Computed values

According to DFT-PBEsol, Y3PbS4 in Pm-3m has a density of 5.771 g/cm³, a mean distance to the nearest neighbour of 2.788 Å, a lattice constant a of 5.575 Å, a mean distance from Y to its 6 nearest neighbours of 2.788 Å and a mean distance from Pb to its 6 nearest neighbours of 2.788 Å.

According to DFT-PBEsol, Pb2Th5O12 in C2/m has a magnetic moment of 0.00 μB per atom.

At the LDA+U level, a sheet of CoBr2 (two layers, turned 180°, Br over a deeper Br) shows a largest spin moment on one atom of 2.567 μB.

At the DFT (LDA) level, K3Cl2I in P-6m2 (under 6 GPa) shows a hole mass (harmonic mean over directions) of 0.730 m_e.

At the EAM (force field) level, WMoCuAl5 in P4/mmm shows a shear modulus (Hill average) of 33.15 GPa, a Young's modulus (Hill average) of 89.29 GPa, an elastic constant C11 of 128.0 GPa, an elastic constant C12 of 97.79 GPa, an elastic constant C13 of 79.30 GPa and an elastic constant C33 of 113.5 GPa.

At the DFT-r2SCAN level, AlB2-type TiB2 (ε_biax = +1% in the (0001) plane) shows a lowest optical phonon at the zone centre (negative if imaginary) of 511.2 cm⁻¹, a resistivity from phonons at 300 K (in the basal plane) of 7.035 μΩ cm, a resistivity from phonons at 300 K (along c) of 8.598 μΩ cm, an electron-phonon coupling constant λ of 0.125 and an electrons' mean free path at 300 K of 36.57 nm. Measurements on unstrained TiB2 (P6/mmm) find a resistivity of 6.6 μΩ cm (single crystal, 298 K, four-point ac impedance) and a resistivity of 6.5 μΩ cm (single crystal, along c, 293 K).

At the DFT-r2SCAN level, CsZnF3 in Pm-3m shows a magnetic moment of 0.00 μB per atom.

According to PET-OMAD-S+D3(BJ) (machine-learned potential), a sheet of PtS2 in P-3m1 (2 layers) has a cleavage energy of 0.96 J/m².

At the PET-MAD-S 1.6 (machine-learned potential) level, Ta2S5 in Pbam shows a shear modulus (Hill average) of 13.19 GPa, a Young's modulus (Hill average) of 32.22 GPa, an energy relative to the C2/m structure of 3.86 meV/atom, a Poisson's ratio (Hill average) of 0.222, a longitudinal speed of sound in a polycrystal of 2.815 km/s and a transverse speed of sound in a polycrystal of 1.684 km/s.

At the DFT-r2SCAN level, cubic Na3PSe4 in I-43m shows a density of 3.54 g/cm³, an energy above competing phases of -21 meV/atom and a cohesive energy of 3.00 eV/atom.

According to DFT-HSE06, ErSc3O6 in Ibca (remark: 4f levels left out) has a theoretical least direct gap of 5.80 eV.

At the DFT-r2SCAN level, Fe5Sb4 in P63/mmc shows a formation energy of 0.13 eV per atom.

According to DFT-PBEsol, SrMg2N2 in P-3m1 (under biaxial strain of +1.6% in the (0001) plane, other dimensions fixed) has a mean distance to the nearest neighbour of 2.302 Å, a shortest distance from Mg to its first shell of neighbours of 2.190 Å and a longest distance from Mg to its first shell of neighbours of 2.233 Å.

At the r²SCAN+rVV10 level, Rb2CuMnCl6 in P4/mbm (remark: the magnetic order is undecided) shows a magnetic moment of 0.40 μB per atom.

At the PET-OMAD-S (machine-learned potential) level, Mo2AsN in P-6m2 shows a formation energy of -0.31 eV per atom.

At the PET-OMat-S (machine-learned potential) level, the (0001) surface of K3P in P63/mmc (15.2 Å thick layer) shows a surface energy of 0.19 J/m².

According to revPBE+D3(BJ), CaAlSiH in P3m1 (-3% biaxial strain in the (0001) plane, other dimensions held) has a hole mass (harmonic mean over directions) of 0.254 m_e, an energy relative to the unstrained cell of 21.28 meV/atom and a mean in-plane stress, positive in tension of -7.459 GPa.

At the r²SCAN+rVV10 level, Si2O3Cl2 in P321 shows a formation energy of -2.46 eV per atom.

According to DFT-r2SCAN, rock-salt ZrS has a shear modulus of 55.8 GPa and a Young's modulus of 148 GPa.

According to DFT-r2SCAN, ZrIrBi in F-43m (remark: without LO-TO splitting) has a highest zone-center phonon of 182 cm⁻¹.

According to r²SCAN with the coupling to phonons, ScMo2B6 in R-3m has a Sommerfeld coefficient γ in r2SCAN of 11.58 mJ/(mol K²).

According to DFT-PBE, GeS2 in I-42d has a volume of 25.6 Å³ per atom. As measured, it has a volume of 22.88 Å³/atom (diffraction).

At the r²SCAN+rVV10 level, CaF2 in Fm-3m (-1% biaxial strain in the (001) plane) shows a theoretical smallest direct gap of 8.185 eV. Measurements on unstrained CaF2 (Fm-3m) find a smallest direct gap of 12.1 eV (far-UV reflectance).

According to r²SCAN+U, Co3O4 in I222 has a theoretical least direct gap of 0.96 eV.

According to PBE0, GaB3N2P2 in P3m1 has a theoretical band gap of 1.82 eV.

At the DFT (LDA) level, Cs2Sn2Cl3Br3 in P-4m2 shows a lowest optical phonon at the zone centre (negative if imaginary) of -70.90 cm⁻¹.

At the HSE06@PBE level, a sheet of GaS (+1.6% uniaxial strain along the shortest lattice vector) shows a theoretical band gap of 3.36 eV.

At the DFT-PBEsol level, Ga2BAs2Sb in I-4m2 shows an elastic constant C44 of 49.90 GPa, a Poisson's ratio (Hill average) of 0.264, a Vickers hardness (empirical estimate) of 6.391 GPa, a longitudinal speed of sound in a polycrystal of 4.889 km/s, a transverse speed of sound in a polycrystal of 2.767 km/s and an elastic Debye temperature of 331.4 K.

According to RPBE, Al3P2Sb in I-4m2 (+0.8% biaxial strain in the (001) plane) has an electron effective mass of 0.36 electron masses.

According to DFT-r2SCAN, Li7Ni4Si4 in P-43m (without spin polarization) has a density of 3.72 g/cm³, a cohesive energy of 3.52 eV/atom and a states at Fermi level of 0.42 per eV per atom.

According to DFT-r2SCAN, EuAlH5 in P21 has a density of 4.40 g/cm³, an energy above competing phases of 5 meV/atom and a cohesive energy of 2.89 eV/atom.

At the GW (G₀W₀@PBEsol) level, hexagonal Li3P in P63/mmc shows a theoretical smallest direct gap of 2.943 eV.